Simulation summary

We ran r²SCAN on orthorhombic TbPtGa in Pnma, #62 and found that its formation energy is -1.22 eV atom⁻¹.

We ran r²SCAN on orthorhombic MgIr₃Al₂ in Cmmm, #65 and found that its density of states at the Fermi level with spin-orbit coupling is 0.17 per eV per atom and its E_coh with spin-orbit coupling is 5.54 eV atom⁻¹.

When orthorhombic Al₂TiO₅ in Cmc2₁, #36 is calculated with r²SCAN, the computed energy band gap is 3.73 eV.

When D022 Pd₃In is calculated with PBEsol+DMFT, the maximum dynamically screened moment of a d shell in the paramagnetic state is 0.019 Bohr magnetons, the largest instantaneous d-shell magnetic moment is 0.684 Bohr magnetons and the mass enhancement m*/m is 1.041.

We ran HSE on CaBe4CN2 in R-3m and found that its computed smallest direct band-gap energy E_g,dir is 3.28 eV.

We ran rVV10 on a 2D sheet of hexagonal AsSeCl in P6₃mc, #186 (thickness 1 layer) and found that its cleavage energy E_cl is 0.39 J m⁻².

When K5TlBr6 in C2/m is calculated with r2SCAN+rVV10, the elastic constant C11 is 29.8 GPa, the elastic constant C12 is 10.0 GPa, the elastic constant C13 is 15.4 GPa, the elastic constant C22 is 29.7 GPa, the elastic constant C23 is 15.4 GPa and the elastic constant C33 is 24.2 GPa.

We ran HSEsol on NaCu11Nb4Te16 in I-42m and found that its volume is 27.0 Å3/atom.

When Ag2FeSiS4 in Pc is calculated with r²SCAN, the G is 18.2 GPa, the Young's modulus (Y) is 50.1 GPa, the transverse contraction ratio is 0.37, the theoretical density is 4.26 g/cc, the K is 65.5 GPa and the universal anisotropic index is 0.26. Experiment gives Ag2FeSiS4 (monoclinic) a density of 4.242 g/cm³ (single crystal, calculated from X-ray cell).

When a P atom occupying an O lattice site in cubic CuRh₂O₄ (1/16 substitution) is calculated with r²SCAN, the DOS within ~0.4 eV of E_F is 0.649 states/eV per atom, the spin polarisation near the Fermi level is -27.20 %, the net spin magnetisation per cell is 2.87 Bohr magnetons and the highest spin magnetic moment among all atomic sites is 0.346 Bohr magnetons.

We ran G₀W₀@r2SCAN on PbGe2Te4 in R-3m (start: r²SCAN) and found that its τ_e at 2 eV (G₀W₀) is 19.3 fs, its G0W0 electron inelastic mean free path at 2 eV is 10.1 nm, its G0W0 quasiparticle lifetime of holes 2 eV below the Fermi level is 3.3 fs, its hole IMFP at 2 eV (G0W0) is 2.2 nm and its G0W0 electron inelastic mean free path at 5 eV is 1.6 nm.

We ran PBE0 on MgCd2HgTe4 in Pm and found that its computed smallest direct gap is 1.924 eV, its Voigt–Reuss–Hill shear modulus is 14.68 GPa, its modulus of elasticity (Hill average) is 39.21 GPa, its Poisson's ratio from the Hill-averaged bulk and shear moduli is 0.335, its aggregate compressional wave velocity V_P is 3.220 km s⁻¹ and its shear sound speed (polycrystalline) is 1.602 km s⁻¹.

When LaMg2Pd4Al in R-3m is calculated with r²SCAN, the G is 24.4 GPa, the Young's modulus (Y) is 67.0 GPa, the transverse contraction ratio is 0.37, the theoretical density is 7.20 g/cc, the K is 88.2 GPa and the universal anisotropic index is 0.38.

We ran r²SCAN on Ruddlesden-Popper Ba₂SnO₄ and found that its slope of E_g versus pressure is 67.4 meV/GPa, its computed band gap volume deformation potential is -7.41 eV, its computed rate of change of the minimum vertical gap with the natural logarithm of volume is -8.39 eV and its K is 110 GPa.

We ran r²SCAN on the (001) face of alpha-ZrSi in Pnma, #62 (ZrSi termination above ZrSi) and found that its outward displacement of the outermost Si atoms relative to the slab centre is -0.03 Å and its outward displacement of the outermost Zr atoms relative to the slab centre is -0.13 Å.

When a 2D sheet of 3R-Lu₂CCl₂ (2 monolayers) is calculated with HSE06+D3, the cleavage energy E_cl is 0.20 J m⁻².

When rhombohedral K₂SrNb₆F₁₈ in R3̄, #148 is calculated with r2SCAN shifted to the HSE06 gap, the long-wavelength limit of the optical refractive index n_∞ is 2.19, the ion-clamped dielectric constant is 4.79, the n(589 nm) is 3.36, the birefringence in the long-wavelength limit is 0.015, the birefringence at 589 nm is 0.250 and the photon energy hν at the 1 per micron onset of direct absorption is 2.23 eV.

We ran r²SCAN on tetragonal Sc₄Ge₂N in I4/mmm, #139 and found that its small-sphere absorption in water over the 400–700 nm range is 15 μm²/μm³ and its small-sphere absorption in water over the 700–1350 nm range is 5.9 μm²/μm³.

We ran r2SCAN+rVV10 on a-Si₀.₅B₀.₃₄Zr₀.₁₆O₁.₆₉₆N₀.₀₈₉ (remark: a learned potential made the glass) and found that its density (d) is 2.668 g/cc, its Young's modulus (Y) is 57.283 GPa, its average cation coordination number is 3.908, its average bond distance is 1.660 Å and its formation energy E_f is -2.807 eV atom⁻¹.

When tetragonal LaPd₂AlSn in P4/nmm, #129 is calculated with r²SCAN, the bare conduction-electron plasma energy E_p is 4.28 eV, the minimum unscreened ħω_p over polarizations is 2.43 eV, the lowest bulk plasmon energy is 12.42 eV, the −Re(ε)/Im(ε) at a wavelength of 633 nm is 0.82, the fraction of incident sunlight absorbed by an opaque specimen is 37 % and the daylight transmittance of a 10 nm film is 40 %.

We ran r2SCAN+rVV10 with HSE06 band edges on a vacancy on the Te sublattice in orthorhombic MgHg₂Te₃ in Cmc2₁, #36 (Wyckoff site 8b, x = 0.16, y = 0.33, z = 0.87) (remark: further charges may be stable) and found that its transition level (2+/0) above E_v is 0.39 eV and its transition level (2+/0) below E_c is 0.73 eV.

When Hf8AgZn3 in P4/mmm is calculated with r²SCAN, the EFG V_zz (Ag) is -6.98 ×10²¹ V/m² and the EFG asymmetry parameter η at the Ag site is 0.00.

When tetragonal Pd₃Pt₂Ag in P4/mmm, #123 is calculated with r²SCAN, the interband contribution to ε_2 at 3 eV is 11 and the interband contribution to ε_2 at 5 eV is 4.4.

When orthorhombic Mo₂CoP in Amm2, #38 is calculated with PBEsol+DMFT, the computed energy band gap is 0.00 eV.

We ran r²SCAN on BaMgPt2Zn in I-4m2 and found that its bare conduction-electron plasma energy E_p is 3.95 eV, its minimum unscreened ħω_p over polarizations is 3.90 eV, its fraction of incident sunlight absorbed by an opaque specimen is 43 %, its daylight transmittance of a 10 nm film is 34 % and its width of the hyperbolic region is 0.00 eV.

We ran optB88-vdW on Cs2Sb in Pnma and found that its volume is 47.5 Å3/atom. In the lab, it shows a volume of 46.27 Å³/atom (diffraction).

We ran r²SCAN on tetragonal BaAg₂Si₂ in P4/nmm, #129 and found that its number of electrons in occupied 5p states per Ba atom is 6.0, its normalized first moment of the occupied Ba 5p projected density of states about E_F is -13.17 eV, its number of electrons in occupied 4d states per Ag atom is 9.7, its normalized first moment of the occupied Ag 4d projected density of states about E_F is -5.24 eV, its number of electrons in occupied 3p states per Si atom is 3.3 and its normalized first moment of the occupied Si 3p projected density of states about E_F is -2.44 eV.

We ran r2SCAN+rVV10 shifted to the HSE06 gap on triclinic C₂₀H₂₀CdN₂O₈ in P1̄, #2 and found that its computed E_onset − E_g is 1.08 eV, its photon energy hν at the 10 per micron onset of direct absorption is 4.41 eV, its 589 nm absorption coefficient due to k-conserving transitions is 0.00 per μm and its η_max of an ideal 0.5 μm thick solar cell (direct transitions only) is 2.1 %.

We ran r2SCAN+rVV10 with HSE06 band edges on the orthorhombic LaFeO₃(110)/hexagonal BeO(0001)A interface and found that its valence band offset E_v(LaFeO₃) − E_v(BeO) is 4.52 eV and its conduction band offset E_c(LaFeO₃) − E_c(BeO) is -1.41 eV.

We ran r²SCAN on BaIn2GaSn in Imm2 and found that its G is 14.9 GPa, its Young's modulus (Y) is 40.0 GPa, its transverse contraction ratio is 0.34, its theoretical density is 6.31 g/cc, its K is 42.3 GPa and its universal anisotropic index is 4.5.

We ran r²SCAN on hexagonal LaNi₃GaB in P6/mmm, #191 and found that its Drude plasma frequency is 4.05 eV, its root-mean-square Fermi velocity is 3.85 ×10⁵ m/s, its ρ_0 × λ is 12.3 ×10⁻¹⁶ Ω m², its minimum unscreened plasma frequency is 3.08 eV, its maximum plasma frequency is 4.46 eV and its ρ × λ (best axis) is 10.1 ×10⁻¹⁶ Ω m².

We ran r2SCAN+U on MgFe2O4 in P4122 and found that its m_e* in the ab plane is 9.5 m0 and its conduction-band effective mass along c is 3.4 m0.